Hf4SiC2 (No. 63) by r2SCAN -> V/N 15.4 Å³ per atom
EuS2 (No. 14) by MACE-MPA-0 (machine-learned potential) -> V/N 22.8 Å³ per atom
Zr4O (R-3) by r2SCAN -> V/N 19.1 Å³ per atom
Sr4OI6 (No. 186) by r²SCAN+rVV10 -> V/N 34.8 Å³ per atom [measured: volume 35.77 Å³/atom (150 K, diffraction)]